DFT results

WMoO2(OH)2 (P-1) by r2SCAN+U => volume 11 Å³/atom
HOF (P212121) by HSE06+D3 (remark: doubtful: two programs disagree under rVV10) => lattice constant a 4.151 Å, lattice constant c 6.062 Å
Cu<sub>3</sub>P<sub>2</sub>Se<sub>8</sub> (P-3m1, no. 164) by r2SCAN+rVV10 => electron density of states mass 8.1 m_e, effective density of conduction states at 300 K 5.8e+20 per cm³, distance to the next conduction band of its spin 0.03 eV, hole mass 1.8 m_e, hole density of states mass 2.6 m_e, effective density of valence states at 300 K 1.1e+20 per cm³
(010) Co<sub>5</sub>IrSc<sub>6</sub> surface (Cmmm, no. 65), film thickness 6.6 Å by BEEF-vdW (remark: doubtful) => work function 4.2 eV
SrIrCu (Imma) by r²SCAN => volume 19 Å³/atom
lanthanum diselenide (LaSe<sub>2</sub>) (Immm, no. 71), (010) biaxial strain, ε = +2.25% by BLYP => calculated band gap 1.0 eV; vs experimental value: LaSe2 (P21/c): band gap = 1.06 eV (film, optical transmission)
In<sub>3</sub>Li<sub>3</sub>Pt<sub>2</sub> (R3m, no. 160) by r²SCAN => wavelength (dip in reflectance) 440 nm, reflectance (dip in reflectance) 33 %
Cs<sub>2</sub>Cu<sub>3</sub>F<sub>12</sub>Sn (P2<sub>1</sub>/c, no. 14) by r2SCAN+U => energy of formation -2.5 eV/atom